crystal & symmetry & system & method & remark & V/N [Å3/atom] & expt. \\
\hline
LaScAl₄ & Pmma & 2/2 superlattice & r2SCAN & - & 20.2 & - \\
KNaWF6 & P-31c & - & r2SCAN+U & - & 17.3 & - \\
BaGa2Sb2O7 & R32 & - & r2SCAN & - & 18.1 & - \\
Sc7Ni2S2 & Imm2 & - & r2SCAN & - & 18.7 & - \\
Zn4TeSSe2 & Cm & - & Stillinger-Weber (force field) & - & 23.6 & - \\
ZnZrO₃ (zinc zirconate) & R3̄ & - & r2SCAN & - & 11.7 & - \\
V₅P₂N & Pbam & - & r2SCAN & - & 11.4 & - \\
Ga0.633Ru0.367As & F-43m & random alloy & r2SCAN & - & 21.9 & - \\
rock-salt lithium hydride & - & - & MACE-MPA-0 (a learned potential that was trained on PBE), at its own relaxed structure and not DFT's & - & 8.0 & volume = 8.16 Å³/atom (diffraction) \\
PdPtGe & P63mc & -1.2% biaxial strain in the (0001) plane & PBEsol & - & 15.6 & - \\
Sr₄MgFe₂O₆S₂ & P4̄m2 & - & r2SCAN & - & 16.1 & - \\
Ti3SiO & Cmcm & - & r2SCAN & - & 13.0 & - \\
Ti₆CSb₂ & P6̄2m & - & SevenNet-l3i5 (machine-learned potential) & - & 16.3 & - \\
RbMgN₃O₆ & R3 & - & PBEsol & - & 12.6 & - \\
Li₆CuIn₁₂ & R3̄ & - & r2SCAN+rVV10 & - & 21.0 & - \\
MgPd2Ga & P4/mmm & - & r2SCAN & doubtful: it relaxed to a cell whose proportions differ from the given one's by over 8% & 14.9 & - \\